Task: estimate the r2SCAN result for Mn₂MoO₆ [Pbcn, orthorhombic].
Answer: bulk modulus 141 GPa

Q: What does r2SCAN give for Fe₆Ni₅Cu [Cmmm, orthorhombic]?
A: The bulk modulus is 190 GPa.

Task: estimate the PBEsol result for NbN (niobium nitride) [R3̄m, rhombohedral].
Answer: bulk modulus 337 GPa
Experimentally, NbN (hexagonal epsilon-NbN, P63/mmc) has a bulk modulus of 373.3 GPa (ceramic, 300 K, ultrasonic interferometry).

Q: What does r2SCAN give for PdAu7 [Fm-3m]?
A: The bulk modulus is 158 GPa.

Q: What does r2SCAN+rVV10 give for La₅As₄S [I4/mmm, tetragonal]?
A: The bulk modulus is 74 GPa.

Q: What does MACE-MPA-0+D3(BJ) (machine-learned potential) give for YInSe₃ [P3m1, trigonal]?
A: The bulk modulus is 32 GPa.

Task: estimate the r2SCAN+rVV10 result for Ba₂ZnSb₂ [Cmc2₁, orthorhombic].
Answer: bulk modulus 34 GPa

Q: What does r2SCAN+rVV10 give for La₅PtSb₂ [Pbam, orthorhombic]?
A: The bulk modulus is 55 GPa.

Q: What does r2SCAN give for TiNbNi [Fmmm, orthorhombic]?
A: The bulk modulus is 178 GPa.

Task: estimate the r2SCAN+rVV10 result for ordered In₀.₁₂₅Al₀.₈₇₅Sb [Pmn2₁, orthorhombic].
Answer: bulk modulus 56 GPa

Task: estimate the r2SCAN result for Ag3Sc3HfSe8 [R-3m].
Answer: bulk modulus 58 GPa

Q: What does r2SCAN give for V₆Mn₅Ir [Immm, orthorhombic]?
A: The bulk modulus is 113 GPa.

Q: What does r2SCAN give for Y₃Au [Pnma, orthorhombic]?
A: The bulk modulus is 52 GPa.

Task: estimate the r2SCAN result for PbMnWO₆ [P312, trigonal].
Answer: bulk modulus 111 GPa

Task: estimate the r2SCAN result for LaNb3O9 [P21/m].
Answer: bulk modulus 133 GPa

Task: estimate the r2SCAN result for Tl₂SnF₆ [P3̄m1, trigonal].
Answer: bulk modulus 33 GPa

Q: What does PET-OMAD-S (machine-learned potential) give for Hf₃ZrC [Pm3̄m, cubic]?
A: The bulk modulus is 133 GPa.

Task: estimate the r2SCAN+rVV10 result for PaO₂I [Cmcm, orthorhombic].
Answer: bulk modulus 50 GPa

Task: estimate the r2SCAN+rVV10 result for Zn(C₂H₇ON₄)(PO₄) [P2₁/c, monoclinic].
Answer: bulk modulus 38 GPa

Q: What does rVV10 give for C₆H₆AlIO₂ [P1̄, triclinic]?
A: The bulk modulus is 13 GPa.

Q: What does r2SCAN+U give for Ca₂Co₃O₈ [P2/c, monoclinic]?
A: The bulk modulus is 141 GPa.

Q: What does r2SCAN+rVV10 give for C₂₈H₁₈N₆O₁₀Zn₂ [P1̄, triclinic]?
A: The bulk modulus is 26 GPa.

Task: estimate the r2SCAN result for FePd₆Cu₂ [Fmmm, orthorhombic].
Answer: bulk modulus 178 GPa

Q: What does r2SCAN give for WRh₄Zn₃ [P4/mmm, tetragonal]?
A: The bulk modulus is 222 GPa.